Hafnium (Hf)
Electron affinity: 0.18 eV

Radon (Rn)
Electron affinity: no stable anion

Xenon (Xe)
Electron affinity: no stable anion